With r²SCAN, we obtain for MnPt3Si (No. 129) an average volume per atom of 15.2 Å³/atom.

Calculations on LaIrSi-type AsBaPt with r2SCAN, for the best-conducting or the mean polarisation yield a first plasmon energy Ep (best-conducting or mean polarisation) of 11.66 eV.

Calculations on CoFe3KO7 (No. 143) with PBE+U yield a density ρ of 3.89 g/cm³.

In experiments on SbSeI (Pnma), the formation enthalpy is -77.31 kJ/mol (powder, 298 K, electromotive force). Calculations on SbSeI (C2/m) with r2SCAN+rVV10 yield a formation enthalpy of -0.34 eV atom⁻¹.

With PBEsol, we obtain for C3HfTaW (No. 107) (remark: without LO-TO splitting) a maximum zone-center phonon frequency (no LO-TO splitting) of 678 cm⁻¹.

Calculations on BaO6SrTi2 (No. 8) with r2SCAN+rVV10 yield a pressure coefficient of the mean refractive index of 12.07 10⁻³ per GPa, a highest photoelastic stress coefficient of 77.6 per TPa, a maximum M2 (longitudinal acoustic mode) of 28.36 10⁻¹⁵ s³/kg and a max. Brillouin FOM (n⁷p²/ρv) of 1441 10⁻⁹ m² s/kg.

Experimentally, Pb (P63/mmc) has a volume of 29.31 Å³/atom (diffraction). With PET-OMat-S (machine-learned potential), we obtain for hexagonal close-packed Pb an average volume per atom of 32.4 Å³/atom.

Calculations on ordered Sc0.5Ga0.5N (No. 166) ((0001) biaxial strain, ε = +0.5%) with PBEsol yield a stiffness matrix element C33 of 417.5 GPa, a stiffness matrix element C44 of 83.50 GPa, a total energy per atom referenced to zero strain of 0.775 meV/atom, a half-trace of the in-plane stress tensor (compression negative) of 2.529 GPa, a VRH Poisson's ratio of 0.294 and a longitudinal sound velocity vl (polycrystalline) of 7.783 km/s.